DFT results

When CaLaNi2Al4 (space group Amm2, #38) is calculated with DFT (r2SCAN), the unscreened intraband plasma energy is 3.59 eV, the smallest principal value of unscreened ħω_p is 3.23 eV, the energy of the lowest plasmon mode is 13.69 eV, the absorptance averaged over the solar spectrum in the opaque limit is 43 %, the VLT (10 nm film) is 26 % and the spectral width of the indefinite-permittivity range is 0.00 eV.

When MgZn3S4 (space group Pm, #6) is calculated with DFT (r2SCAN), the min. optical phonon freq. at Γ (imag. as negative) is 69.20 cm^-1, the average high-frequency dielectric constant is 4.942 and the static refractive index n(0) averaged over directions is 2.223.

We ran DFT (r2SCAN) on Ni2Si deposited on Ga2AsP(110) and found that its specific interface energy γi is 1.42 J/m².

When orthorhombic antiperovskite Ba3GeO (temperature: 300) is calculated with Boltzmann equation in the hybrid HSE06, the HSE06-BTE ⟨κl⟩ at 300 K is 1.08 W/m-K, the κL along the lowest-κ direction at 300 K (HSE06, BTE) is 1.03 W/m-K, the κL,max/κL,min at 300 K (HSE06, BTE) is 1.09, the phonon ⟨Γ/ω⟩ at 300 K (HSE06, BTE) is 5.72 % and the off-diagonal fraction κOD/κL at 300 K from phonon Boltzmann transport at the HSE06 level is 23.59 %. When it is measured, the thermal conductivity is 0.77 W/(m K) (polycrystal, 80.4% dense, 300 K, less the electrons' part, laser flash).

When Y4InAsTe2 (space group P2/m, #10) is calculated with r2SCAN+rVV10, the ⟨V_Bader⟩(Y) is 17.0 Å^3, the ⟨V_Bader⟩(In) is 39.8 Å^3, the ⟨V_Bader⟩(As) is 35.5 Å^3 and the ⟨V_Bader⟩(Te) is 40.9 Å^3.

When Ti2CTe (space group R3m, #160) is calculated with DFT (r2SCAN), the unscreened intraband plasma energy is 2.89 eV, the smallest principal value of unscreened ħω_p is 2.57 eV, the energy of the lowest plasmon mode is 20.31 eV, the absorptance averaged over the solar spectrum in the opaque limit is 49 %, the VLT (10 nm film) is 29 % and the spectral width of the indefinite-permittivity range is 0.00 eV.

When K2AgGaF6 (space group Fm-3m, #225) is calculated with r2SCAN shifted to the HSE06 gap, the RI (long-wavelength limit) is 1.48, the ε∞ is 2.18, the n(589 nm) is 1.49, the Abbe number (νd) is 71, the absorption threshold for vertical transitions at α = 1 μm⁻¹ is 5.23 eV and the theoretical absorption onset energy minus bandgap is 0.95 eV.

We ran r2SCAN+U on HgNiO2 (space group R-3m, #166) and found that its largest atomic magnetic moment is 1.69 μB, its μ0M is 0.00 T and its ferromagnetic stabilization energy relative to the lowest competing magnetic order is -14 meV per magnetic atom.

We ran DFT (r2SCAN) on LaGaSi (space group Pmma, #51) and found that its spectral width of the indefinite-permittivity range is 0.00 eV and its average interband ε₂ between 800 and 2500 nm is 35.

We ran r2SCAN + SOC on C21H14N4 (space group P-1, #2) and found that its spin splitting of the valence band is 0.00 meV, its valence-band spin-splitting coefficient α is 0.00 eV Å, its conduction band spin-splitting energy is 0.00 meV and its spin-splitting coefficient αCB is 0.00 eV Å.

We ran r2SCAN+rVV10 on BaBSe3 (space group P2_1/c, #14) and found that its theoretical band-gap energy is 1.53 eV.

When the (10-11) surface of AlB2-type ScB2 (space group P6/mmm) (ending in B over Sc) is calculated with DFT (r2SCAN), the surface energy is 2.45 J/m².

When Co2Be9Al (space group P-4m2, #115) (spin-orbit: if heavy) is calculated with DFT (r2SCAN), the r2SCAN square-wire resistivity ρ (w = 8 nm, T = 300 K, any SOC correction included) is 35.8 μΩ·cm.

We ran r2SCAN+rVV10 on C4H4N4O (space group P21/c) and found that its E_above_hull is 506 meV/atom, its E_coh is 4.64 eV/atom and its ρ is 1.48 g/cc.

We ran AM05 on TiCuZn (space group P4mm, #99) (remark: doubtful: it includes the strain energy of another functional's geometry) and found that its E_form is -0.09 eV/atom.

We ran r2SCAN+rVV10 on ZrSnSe2 (space group R-3m, #166) and found that its real relative permittivity (n² − k²) at 633 nm is 0.79 and its Im(ε) at 633 nm is 13.

We ran DD-r2SCANH on CdZn3Se4 (space group P-4m2, #115) (under biaxial strain of +1.5% in the (110) plane, other dimensions fixed) and found that its theoretical band-gap energy is 2.21 eV. When CdZn3Se4 (alloy, F-43m) is measured, the band gap is 2.46 eV (film, 15 K, photoluminescence).

When La2O3(01-11) [P-3m1] on GeSe(100) [Pnma] is calculated with r2SCAN+rVV10 with HSE06 band edges, the band offset VBM(La2O3) − VBM(GeSe) is -2.50 eV and the band offset CBM(La2O3) − CBM(GeSe) is 1.45 eV.

We ran DFT (r2SCAN) on RbLiSiH6 (space group P312, #149) and found that its Vzz(Rb) is -6.67 ×10²¹ V/m², its ηQ(Rb) is 0.00, its unsigned quadrupole coupling constant (QCC) of Rb is 21.5 MHz, its frequency of the uppermost Rb NQR line is 10.8 MHz, its Vzz(Li) is 0.043 ×10²¹ V/m² and its ηQ(Li) is 0.00.

We ran PET-OMAD-S (machine-learned potential) on L10 PdZn (space group P4/mmm) and found that its average volume per atom is 13.7 Å3/atom. When PdZn (P4/mmm) is measured, the volume is 14.06 Å³/atom (diffraction).

We ran HSE06 + SOC on p-type conduction in NaLi3Si6 (space group Pnma, #62) and found that its 900 K Seebeck coefficient when doped to 1e+19 carriers per cubic centimeter is 190 μV K⁻¹, its 900 K Seebeck coefficient when doped to 1e+20 carriers per cubic centimeter is 173 μV K⁻¹ and its 900 K Seebeck coefficient when doped to 1e+21 carriers per cubic centimeter is 53 μV K⁻¹.

We ran r2SCAN+rVV10 on HgCdSe2 (space group Pmn2_1, #31) and found that its hole effective mass along the a axis is 0.44 m0, its hole effective mass along the c axis is 0.74 m0 and its b-axis hole mass mh,b is 1.2 m0.

We ran DFT (r2SCAN) on Na3Cr3SnS8 (space group R-3m, #166) and found that its Vzz(Na) is -0.38 ×10²¹ V/m², its ηQ(Na) is 1, its unsigned quadrupole coupling constant (QCC) of Na is 0.953 MHz, its frequency of the uppermost Na NQR line is 0.550 MHz, its Vzz(Cr) is 0.53 ×10²¹ V/m² and its ηQ(Cr) is 0.38.

We ran HSE06+BSE on GdAlH6 (space group R-3m, #166) (remark: doubtful) and found that its ground-state direct-exciton binding energy is 0.283 eV, its spectral position of the lowest-energy bright exciton is 3.275 eV and its RI at 589 nm (incl. excitons) is 2.759.

We ran r2SCAN+rVV10 on Ccce AuSn4(010) on P63/mmc Ti2GaC(0001) and found that its work of separation per unit area is 3.43 J/m², its shortest distance across the interface is 2.80 Å and its contact potential is -0.63 eV.

We ran the study of adsorption in HSE06 (starting from r2SCAN's structures) on the (01-11) Li3NdP2 surface (space group P-3m1, #164) (slab: large) and found that its adsorption energy E_ads of CO calculated with the HSE06 hybrid functional is -0.30 eV.

We ran DFT (r2SCAN) on TiMnPt2Si2 (space group Pmn2_1, #31) and found that its average volume per atom is 14.7 Å3/atom.

We ran r2SCAN+rVV10 on CaMg2SnCl8 (space group P2/m) and found that its average Bader charge of Ca is 1.60 e, its average Bader charge of Mg is 1.75 e, its average Bader charge of Sn is 1.36 e and its average Bader charge of Cl is -0.81 e.

We ran r2SCAN+rVV10 on C20H12Cl2N2 (space group P-1, #2) and found that its E_above_hull is 290 meV/atom, its E_coh is 5.38 eV/atom and its ρ is 1.52 g/cc.

We ran G0W0+BSE on 1T-HfS2 (space group P-3m1) (-0.75% biaxial strain in the (0001) plane) and found that its ground-state direct-exciton binding energy is 0.233 eV, its spectral position of the lowest-energy bright exciton is 2.787 eV and its RI at 589 nm (incl. excitons) is 3.270. In experiments on unstrained HfS2 (P-3m1), the refractive index is 2.49.

When C12H32Cl2MgN4O6 (space group P-1, #2) is calculated with r2SCAN+rVV10, the E_above_hull is 122 meV/atom, the E_coh is 4.17 eV/atom and the ρ is 1.39 g/cc.

When HgCdS2 (space group P3m1, #156) is calculated with r2SCAN + SOC (remark: The undoped crystal's own electrons and holes change the coefficient by 10 μV/K or more up to 10¹⁸ per cm³ at 600 K and up to 10¹⁹ at 900 K, and the second set's often at heavier doping and lower temperature too. Those values, of which some even have their sign reversed, hang on the gap, and on giving electrons and holes the same relaxation time. r2SCAN usually makes a gap too narrow. HSE06 gives these bands a gap of 1.17 eV), the a-axis Seebeck coefficient αa (undoped, T = 600 K) is -385 μV K⁻¹, the a-axis Seebeck coefficient αa (undoped, T = 900 K) is -246 μV K⁻¹, the Seebeck tensor component Scc at 600 K without doping is -428 μV K⁻¹ and the Seebeck tensor component Scc at 900 K without doping is -284 μV K⁻¹.